Simulation summary

When Be(N3)Br (space group C2/m) is calculated with r²SCAN+rVV10, the static dielectric constant is 4.

We ran PET-OMAD, anharmonic (SCPH), at 300 K (on a structure that the potential relaxed and DFT didn't) on ordered Rb0.5Na2.5As (space group P4/mmm) (temperature: 300) and found that its volume at 300 K by SCPH in a learned potential is 25.45 Å³ per atom.

We ran vdW-DF-cx on the BaCCl(111) surface (space group C2/m) and found that its surface energy is 0.4 J/m².

We ran r2SCAN meta-GGA on Na3WO4Cl (space group P2_1) and found that its volume is 17 Å³ per atom. In the lab, Na3WO4Cl (P4/nmm) shows a volume of 16.83 Å³/atom (293 K, diffraction).

When SnSi5 (space group I-4m2) is calculated with GGA-PBEsol, the elastic Debye temperature is 463.6 K.

We ran PBEsol+DMFT at 1200 K on CoGe(BO3)2 (space group R-3) (double counting: following, kelvin: 1200) and found that its magnetic ions' share of the states at the poorer edge of the gap by DMFT, taken as 0 if there is no gap or a wide band sets it is 0.0 %.

When alpha-dilithium oxide (strained +2.25% in shear between [001] and [110]) is calculated with WC, the lowest optical phonon at the zone centre (negative if imaginary) is 418.1 cm⁻¹.

We ran optB88-vdW on 1T-titanium(IV) selenide and found that its volume is 23 Å³ per atom. When it is measured, the volume is 21.80 Å³/atom (diffraction).

When Zn2TaN3 (space group Cmc2_1) is calculated with HSE06+D3, the calculated least direct gap is 3.64 eV, the density is 7.93 g/cm³ and the energy above competing phases is -53 meV/atom.

When epsilon-dititanium nitride (space group P4_2/mnm) (uniaxially strained by +1.6% along [110]) is calculated with DFT-LDA, the density of states within about 0.2 eV of the Fermi level is 0.478 states/eV per atom, the energy relative to the unstrained cell is 3.499 meV/atom and the uniaxial stress, positive in tension is 6.227 GPa.

When CaCu2Si2 (space group I4/mmm) is calculated with r2SCAN meta-GGA, the plasmonic quality −ε1/ε2 at 633 nm is 0.22, the reflectance at 633 nm is 44 % and the share of daylight that a film 10 nm thick passes is 47 %.

When NbVC (space group P3m1) is calculated with PET-OMat-S (machine-learned potential), the lowest optical phonon at the zone centre (negative if imaginary) is 183.9 cm⁻¹.

We ran SevenNet-0 (machine-learned potential) on an As-on-Sn substitution in ordered Sn0.25Si0.75 (space group P-4m2) (1 out of 8) and found that its substitution energy is -0.5 eV.

When WV2 (space group Fd-3m) (with the lattice vectors of TaV2) is calculated with GGA-PBE, the density of states within about 0.2 eV of the Fermi level is 0.581 states/eV per atom.

When LiAlSe2 (space group Pna21) is calculated with HSE06 hybrid DFT, the calculated least direct gap is 4.17 eV. In the lab, it shows a band gap of 3.6 eV (powder, optical band gap).

When Ba2Co2O5 (space group Pba2) is calculated with r²SCAN+U, the magnetisation is 0.00 T and the lead of parallel spins over the best other order is -150 meV per magnetic atom.

When LiLu4AlSe8 (space group F-43m) (ε_biax = +2.4% in the (110) plane) is calculated with GGA-PBEsol, the hole mass (harmonic mean over directions) is 0.374 m_e, the energy relative to the unstrained cell is 8.010 meV/atom and the mean in-plane stress, positive in tension is 2.139 GPa.

When ordered Mo0.5W0.5Al3 (space group P4/mmm) is calculated with r2SCAN meta-GGA, the lowest optical phonon at the zone centre (negative if imaginary) is 114.0 cm⁻¹.

When NaCr2O4 (space group P-3) is calculated with r2SCAN meta-GGA, the density is 4.62 g/cm³, the energy above competing phases is 27 meV/atom, the cohesive energy is 5.03 eV/atom and the states at Fermi level is 0.18 per eV per atom.

We ran GGA-PBE on Pb (space group Fm-3m) and found that its density of states within about 0.2 eV of the Fermi level is 0.486 states/eV per atom and its mean Fermi velocity is 14.54 10⁵ m/s.

When the Pb2HfO6(110) surface (space group P4_2/mnm) is calculated with r²SCAN+rVV10, the surface semilocal ionisation energy is 7.93 eV and the surface semilocal electron affinity is 6.55 eV.

When LaYBr2 (space group P-3m1) is calculated with GGA-PBEsol, the phonon-limited resistivity at 300 K along the best direction is 18.19 μΩ cm, the ratio of the highest to the lowest resistivity by direction is 7.68, the phonon-limited resistivity at 77 K by Ziman's formula is 4.69 μΩ cm, the rise of the phonon-limited resistivity with temperature at 300 K is 0.35 % per K, the Drude lifetime of the electrons at 300 K is 24.3 fs and the plasma energy in PBEsol is 2.81 eV.

We ran PBEsol+D3(BJ) on ZnAl6SnN8 (space group Pm) (-4.5% uniaxial deformation along [010], cell otherwise fixed) and found that its calculated band gap is 2.1 eV.

When LiMnO2 (lithium manganese dioxide) (space group Cm) is calculated with r²SCAN+U+rVV10, the magnetic moment is 0.0 μB per atom.